Values from experiment

formula, source, unit cell volume [Å³]
"K3V3Bi2O12 (C2/c, Z = 4, diffraction)", measured, 1265
"Dy2Be2GeO7 (P-421m, Z = 2, diffraction)", measured, 265.3
"NdInAu2 (Heusler type, Fm-3m, Z = 4, 298 K, cubic cell doubled relative to CsCl cell)", measured, 347.4
"Ba3Yb4O9 (R3, hexagonal axes, 48 atoms per cell, diffraction)", measured, 785.9
"ZnP3H12NO13 (P-1, Z = 2, diffraction)", measured, 579.5
"NbFe2 (C14, P63/mmc, Z = 4)", measured, 160.5
"Mn2Bi2Te5 (P-3m1, Z = 1)", measured, 273.1
"H6C5N2O2 (Pbca, Z = 8, 173 K, diffraction)", measured, 1070